DFT results

chalcopyrite silver aluminum diselenide [I-42d], at a pressure of 1 GPa
functional: MACE-MPA-0 (machine-learned potential)
volume per atom: 24.9 A^3/atom
lab value: AgAlSe2 (I-42d) at ambient pressure: volume 23.83 Å³/atom (diffraction)

Cs2RbAsF6 [Fm-3m], +1.6% uniaxial strain along [110]
functional: HSE06
volume per atom: 21.6 A^3/atom

BiSc6Sb5 [C2/m]
functional: r²SCAN+rVV10
volume per atom: 25.4 A^3/atom

W2Sn5Sr4O12 [P-1], spin polarization neglected
functional: r2SCAN
volume per atom: 17.8 A^3/atom

Ni4HgCa [F-43m]
functional: LAK
remark: doubtful: the cells may be in different spin or electronic states, so their differences needn't come from the stated change
volume per atom: 15.3 A^3/atom

C12H12Se4 [C2/m], at 4.5 GPa
functional: HSE06+D3
volume per atom: 9.8 A^3/atom

Gd2NbO5 [Cm]
functional: r2SCAN
volume per atom: 14.2 A^3/atom

Rh6CuNiAl4 [I4/mmm]
functional: PBEsol
volume per atom: 12.9 A^3/atom

HfMnRbF7 [Cmcm]
functional: r²SCAN+U
volume per atom: 15.1 A^3/atom

AlGdBa2Te5 [P-1]
functional: r²SCAN+rVV10
volume per atom: 35.7 A^3/atom

GaScO3 [R32]
functional: PET-MAD-S 1.6 (machine-learned potential)
volume per atom: 10.7 A^3/atom

orthorhombic perovskite strontium zirconium oxide [Pnma], (100)-plane biaxial strain: +3%
functional: HSE06
volume per atom: 14.3 A^3/atom
lab value: unstrained SrZrO3 (Pnma): volume 13.79 Å³/atom (diffraction)

Ca15SrGe16N32 [I-4]
functional: r²SCANh
volume per atom: 13.1 A^3/atom

Fe2O3 [R-3c]
functional: SevenNet-l3i5 (machine-learned potential)
volume per atom: 10.6 A^3/atom
lab value: Fe2O3 (C2/c): volume 10.07 Å³/atom (293 K, diffraction)

SnZrTiWS8 [P-1]
functional: r²SCAN+D3(BJ)
volume per atom: 21.5 A^3/atom

rutile niobium(IV) oxide
functional: r2SCAN
volume per atom: 11.8 A^3/atom
lab value: NbO2 (I41/a): volume 11.59 Å³/atom (diffraction)